First-principles data

| crystal | symmetry | system | functional | remark | cell volume per atom [Å³ per atom] | experiment |
|---|---|---|---|---|---|---|
| Mg₅B₄ | Immm, #71 | - | DFT-r2SCAN | - | 13.4 | - |
| Zr₃PdS₆ | R-3, #148 | - | DFT-r2SCAN | - | 20.9 | - |
| CrMn₂Ge | F-43m, #216 | - | DFT-r2SCAN | - | 14.6 | - |
| Al7P2As5 | R3m | - | HISS | - | 22.0 | - |
| Nd2MgSnO6 | P21/c | - | r2SCAN+rVV10 | - | 12.5 | - |
| PtPdB | P2/m, #10 | - | DFT-PBEsol | - | 12.7 | - |
| BaCu2GaS4 | I-42m | - | DFT-r2SCAN | - | 21.1 | - |
| Na3VF6 | P21/c | - | r2SCAN+U | - | 12.3 | volume = 12.56 Å³/atom (diffraction) |
| Cu₆Sr₂As₅ | I4/mmm, #139 | - | DFT-r2SCAN | - | 17.9 | - |
| Au2ZnSiS4 | I-4 | - | DFT-PBEsol | - | 19.9 | - |
| D022 vanadium trialuminide | - | under biaxial strain of -0.5% in the (110) plane | DFT-PBEsol | - | 14.3 | - |
| InSiPSe | P6₃mc, #186 | - | r2SCAN+rVV10 | - | 24.6 | - |
| In₄AsP₃ | Pm-3m, #221 | under uniaxial strain of -2% in the [110] direction | PET-OMat-S (machine-learned potential) | - | 21.7 | - |
| AlPdMg₃ | Pmmn, #59 | - | DFT-r2SCAN | - | 19.3 | - |
| Ga₃TeSe₂ | Cm, #8 | - | PET-OMAD-S+D3(BJ) (machine-learned potential) | - | 24.6 | - |
| Pd₂Os₅ | R-3m, #166 | - | DFT-r2SCAN | - | 14.3 | - |
| C11H13Cl2N3O8 | P21 | - | r2SCAN+rVV10 | - | 10.0 | - |
| ZrNa₂Ge₂O₇ | P-1, #2 | - | DFT-r2SCAN | - | 13.4 | - |
| Hg₂CaBaGe₂ | P-6m2, #187 | superlattice period 2 + 2 | PET-MAD-S 1.6 (machine-learned potential) | - | 26.9 | - |
| Al₄InP₂As₃ | I-4m2, #119 | - | vdW-DF3-opt2 | - | 23.1 | - |
| Ge2Sn4SiC | Amm2 | +1.6% uniaxial strain along [100] | DFT (LDA) | - | 23.9 | - |
| Mo₂WS₄Te₂ | Cm, #8 | under uniaxial strain of +2% in the [010] direction | PET-OMat-S+D3(BJ) (machine-learned potential) | - | 20.0 | - |
| BeCu2SiSe4 | Fmm2 | - | DFT-PBEsol | doubtful: it relaxed to a cell whose proportions differ from the given one's by over 8% | 19.5 | - |
| B2CO | I-42d | - | DFT (LDA) | - | 6.2 | - |
| SrBa₂I₆ | P-62m, #189 | under uniaxial strain of -0.8% in the [11-20] direction | DFT-HSE06 | - | 40.7 | - |
| YCdCr2O8 | I-4m2 | - | r2SCAN+U | - | 13.1 | - |
| HfSe₂S | P2₁/m, #11 | - | r2SCAN+rVV10 | - | 22.3 | - |
| CaMg14ZnO16 | Pmmm | - | DFT-r2SCAN | - | 9.7 | - |
| SrMg2SnSi | I4mm | - | DFT-PBEsol | - | 24.8 | - |
| Cr₅Te | Cmmm, #65 | P = 8 GPa | optB88-vdW | - | 12.6 | - |
| Ga₂InP₂Sb | Cm, #8 | - | SCAN+rVV10 | - | 24.3 | - |
| BaNiB2O5 | P1 | - | r2SCAN+U | - | 13.1 | - |